Simulation summary

SevenNet-0 (machine-learned potential) run on rhombohedral Sc₃C₂ (R3̄m) (remark: without LO-TO splitting) finished: highest Γ-point phonon frequency = 624 cm^-1
GGA-PBEsol run on trigonal BaCa₂Br₆ (P3̄1m), uniaxially strained by +2.4% along [0001], zero transverse strain (remark: without LO-TO splitting) finished: highest Γ-point phonon frequency = 207 cm^-1
HISS run on tetragonal WCoAl₅ (P4/mmm) (remark: without LO-TO splitting) finished: highest Γ-point phonon frequency = 392 cm^-1
r²SCAN run on tetragonal U₂RuC₂ (I4/mmm) (remark: without LO-TO splitting) finished: highest Γ-point phonon frequency = 581 cm^-1
GGA-PBEsol run on 211 MAX phase vanadium aluminum carbide, biaxially strained by -1.5% in the (112̄0) plane (remark: without LO-TO splitting) finished: highest Γ-point phonon frequency = 748 cm^-1
r²SCAN run on cubic Ca₆SnO₈ (Fm3̄m) (remark: without LO-TO splitting) finished: highest Γ-point phonon frequency = 543 cm^-1
r²SCAN run on orthorhombic Ni₅Al₃ (Cmmm), biaxially strained by +2% in the (100) plane (remark: without LO-TO splitting) finished: highest Γ-point phonon frequency = 404 cm^-1
HSEsol run on inverse spinel NiFe2O4 (Imma) (remark: without LO-TO splitting) finished: highest Γ-point phonon frequency = 731 cm^-1 [expt.: NiFe2O4 (inverse spinel, Fd-3m): highest zone-centre phonon 704 cm⁻¹ (single crystal, 300 K, polarized Raman spectroscopy)]